DFT results

| compound | symmetry | functional | result | experiment |
|---|---|---|---|---|
| marcasite FeS2 | - | PBEsol | lowest optical phonon frequency at Γ (imaginary shown as negative) 209.0 1/cm; average linear CTE at 300 K 7.181 10⁻⁶/K; Grüneisen constant γ at 300 K 1.457; C_p at 300 K 60.90 J/(mol K); S_298.15 50.58 J/(mol K) | heat capacity 62 J/(mol K) (marcasite), standard entropy 53.9 J/(mol K) (marcasite, 298.15 K); FeS2 (Pa-3): linear thermal expansion coefficient 9.25 10⁻⁶/K (283 to 338 K, precision X-ray powder diffraction), Grüneisen parameter 1.47 (derived from expansion, compressibility and heat capacity) |
| CaC2-type YC2 | - | r2SCAN | C_v(50 K) 9.6 J/(mol K); C_v(100 K) 24.3 J/(mol K); C_v(200 K) 45.9 J/(mol K); C_v(298 K) 55.5 J/(mol K); C_v(600 K) 66.3 J/(mol K); C_v(1000 K) 70.8 J/(mol K) | - |
| Ti4CrIn3 | #123 | r2SCAN | E above hull 41 meV per atom; crystal binding energy relative to isolated atoms 3.85 eV/atom; Fermi-level density of states 0.57 per eV per atom; γ_bare 10.72 mJ/(mol K²); mass density 6.87 g cm⁻³ | - |
| SrNH | Pnma | r2SCAN | S_vib at 50 K 6.3 J/(mol K); S_vib at 100 K 20.7 J/(mol K); S_vib at 200 K 46.5 J/(mol K); S_vib at 298 K 66.3 J/(mol K); S_vib at 600 K 107.7 J/(mol K); S_vib at 1000 K 140.7 J/(mol K) | - |
| CaAl2SiN4 | #121 | r²SCAN, harmonic | r2SCAN first phonon gap ω_top/ω_bottom (no gap = 1) 1.1; zero-point energy (ZPE) calculated with r2SCAN 91.6 meV per atom; vibrational entropy S_vib at 298 K (r2SCAN) 96.8 J/(mol K) | - |
| CoFe7 | Fm-3m | PBEsol+DMFT | Sommerfeld constant 61.672 mJ/(mol K²) | - |
| Ca2NiPd3As4 | #115 | r2SCAN | E above hull 66 meV per atom; crystal binding energy relative to isolated atoms 3.99 eV/atom; Fermi-level density of states 0.45 per eV per atom; γ_bare 10.7 mJ/(mol K²); mass density 6.80 g cm⁻³ | - |
| SrGaGe | P3m1 | r2SCAN | E above hull 13 meV per atom; crystal binding energy relative to isolated atoms 3.46 eV/atom; Fermi-level density of states 0.38 per eV per atom; γ_bare 2.67 mJ/(mol K²); mass density 5.10 g cm⁻³ | - |
| SrCaCu3 | #63 | r2SCAN | E above hull 40 meV per atom; crystal binding energy relative to isolated atoms 3.17 eV/atom; Fermi-level density of states 0.44 per eV per atom; γ_bare 5.20 mJ/(mol K²); mass density 4.67 g cm⁻³ | - |
| Mn3AlTe6 | #6 | r²SCAN+rVV10 | E above hull 34 meV per atom; crystal binding energy relative to isolated atoms 3.37 eV/atom; Fermi-level density of states 0.31 per eV per atom; γ_bare 7.3 mJ/(mol K²); mass density 5.63 g cm⁻³; DFT+SOC formation energy -0.452 eV/atom | - |
| La2Pd4ZnGe3 | #115 | r2SCAN | E above hull 14 meV per atom; crystal binding energy relative to isolated atoms 4.60 eV/atom; Fermi-level density of states 0.52 per eV per atom; γ_bare 12.2 mJ/(mol K²); mass density 8.46 g cm⁻³ | - |
| Pt3GaO8 | #166 | r²SCAN+rVV10 | E above hull 134 meV per atom; crystal binding energy relative to isolated atoms 4.50 eV/atom; Fermi-level density of states 0.51 per eV per atom; γ_bare 14.3 mJ/(mol K²); mass density 9.37 g cm⁻³; DFT+SOC formation energy -0.845 eV/atom | - |